DFT results

Within our DFT code (r²SCAN), ZnO, doped with 10^18.1 cm⁻³ Li, grown at 1000 °C with anion share 0.9 and 10^0 bar of hydrogen, annealed at 900 °C (remark: hydrogen from H2 or its compound with the anion, whichever gives it the lower chemical potential) is found to have a Fermi level at 300 K of 0.172 eV, an acceptor level of 0.234 eV, a log10 of the solubility per cm³ of 20.82 and a supersaturation of -1.14 eV.

Within r²SCAN+rVV10, RbTlCl (Pmma) is found to have a formation energy of -1.42 eV per atom.

Within PBEsol, SrLaOs2N4 (P4/mmm) is found to have a phonon-limited resistivity at 300 K along the best direction of 6.68 μΩ cm, a ratio of the highest to the lowest resistivity by direction of 5.56, a phonon-limited resistivity at 77 K by Ziman's formula of 1.22 μΩ cm, a rise of the phonon-limited resistivity with temperature at 300 K of 0.426 % per K, a Drude lifetime of the electrons at 300 K of 13.7 fs and a plasma energy in PBEsol of 6.23 eV.

Within PET-OMAD-S (machine-learned potential), matlockite-type PbFBr is found to have a bulk modulus of 43 GPa.

Within PBEsol, the neutral H interstitial (H_{i}) in Si2CO6 (C2) (36-atom simulation cell) is found to have a calculated widest gap near the Fermi level of 3.027 eV and a calculated gap between filled and empty levels of 1.630 eV.

4H-SiC co-doped with Al (10^20.5 cm⁻³) and N (10^19 cm⁻³) and grown at 2200 °C with an anion share of 0.7 was studied in VASP (PBEsol with hybrid band edges) (remark: in holes, at the solubility limit), where its log10 of the doping limit per cm³ equals 17.46.

Within HSE06, BiCl3 (P63) is found to have a calculated least direct gap of 4.46 eV.

Rb2Mn3Se4 (Ibam) was studied in a test of r²SCAN+rVV10's magnetic order (no splitting calculated), where its mean altermagnetic splitting in HSE06 equals 0.000 eV.

LaLiSi (P6_3/mmc) was studied in PET-OMAD-S (machine-learned potential), where its bulk modulus equals 53 GPa.

Within r²SCAN+rVV10, Rb2Ni3S4 (Fmmm) is found to have a calculated Kane energy of the transition across the least direct gap of 0.02 eV.

Within r²SCAN+rVV10, GeBrCl (Pnma) is found to have a volume of 26.6 Å³ per atom.

dicalcium nitride (R-3m) was studied in PBE, where its density of states within about 0.2 eV of the Fermi level equals 0.288 states/eV per atom, its mean Fermi velocity equals 4.825 10⁵ m/s, its Drude plasma energy (mean over directions) equals 2.747 eV, its Drude plasma energy (in the basal plane) equals 3.298 eV, its Drude plasma energy (along c) equals 0.938 eV and its resistivity times mean free path, ρλ (mean over directions) equals 31.88 10⁻¹⁶ Ω m². In the lab, Ca2N (R-3m) shows a plasma energy of 2.78 eV (Drude-Lorentz fit to reflectivity).

Within r2SCAN, gudmundite (FeSbS) is found to have a volume of 16.4 Å³ per atom. As measured, it has a volume of 16.63 Å³/atom (diffraction).

Within HSE06+D3, GaSeI (Pmn2_1) is found to have a formation energy of -0.64 eV per atom.

A sheet of In2TeSe (R3m) (3 layers) was studied in PBE+D3(BJ), where its cleavage energy equals 0.31 J/m².

LiGa (Fd-3m) was studied in MACE-MPA-0 (machine-learned potential), where its lowest optical phonon at the zone centre (negative if imaginary) equals 152.3 cm⁻¹.

RaTeI (Pnma) was studied in HSE06, where its calculated least direct gap equals 1.86 eV.

CaAgCd (Pnma) (wavelength: 350, thickness: 10) was studied in PBEsol, from the optical spectrum, where its plasma energy of the free electrons equals 4.68 eV.

The (001) facet of AuGa (Pnma) (t_film = 12.9 Å) was studied in PBE, where its mean distance to the nearest neighbour equals 2.651 Å, its distance between the film's outermost nuclei equals 11.70 Å and its shortest distance between two atoms equals 2.617 Å.

Within r²SCAN+rVV10, W2MoO2Br11 (P-1) is found to have a volume of 28.1 Å³ per atom.

Within PBEsol, wurtzite magnesium sulphide (P6_3mc) is found to have a hole mass (harmonic mean over directions) of 0.644 m_e.

rock-salt SrS (Fm-3m) was studied in PBEsol, where its volume equals 26.7 Å³ per atom. Experiment gives it a volume of 27.26 Å³/atom (diffraction).

Hf4Cr3Al5 (P-6m2) was studied in r2SCAN, where its largest atomic moment equals 2.40 μB and its size of the spin polarisation at Fermi level equals 12 %.

hafnium phosphide (Fm-3m) was studied in r2SCAN, where its formation energy equals -1.36 eV per atom.

Within HSE06@PBE, NaAuC2N2 (R-3) (+1% biaxial strain in the (0001) plane, other dimensions held) is found to have a calculated band gap of 2.19 eV.

Within r2SCAN, CaPtPb (Pnma) is found to have a density of 10.38 g/cm³, an energy above competing phases of -38 meV/atom, a cohesive energy of 4.33 eV/atom and a states at Fermi level of 0.49 per eV per atom.

Within r2SCAN, hcp Pb (P63/mmc) is found to have a density of 11.12 g/cm³, an energy above competing phases of 16 meV/atom, a cohesive energy of 2.80 eV/atom and a states at Fermi level of 0.52 per eV per atom. In the lab, Pb (Fm-3m) shows a cohesive energy of 2.03 eV per atom (0 K). In the lab, Pb (cubic, Fm-3m) shows a density of 11.37 g/cm³.

Within r2SCAN, NiCuAl (P3m1) (remark: without LO-TO splitting) is found to have a highest zone-center phonon frequency of 350 cm⁻¹.

Within LDA, of the electrons alone, at long wavelengths, K2W4O13 (P6) is found to have a refractive index of 2.269 and a birefringence of 0.080.

CsTlO (C2/m) was studied in HSE06, where its calculated least direct gap equals 2.63 eV.

an impurity atom of calcium in the Al4Ga26In6N36 lattice was studied in VASP (PBE+U), where its level above the valence edge equals 0.5833 eV, its log10 of the hole capture coefficient equals -6.14 cm³/s, its DLTS peak temperature equals 263 K and its luminescence energy equals 1.63 eV.

Within r²SCAN+rVV10, SrBe2N2 (I4/mcm) is found to have a shear modulus of 77 GPa and a Young's modulus of 190 GPa.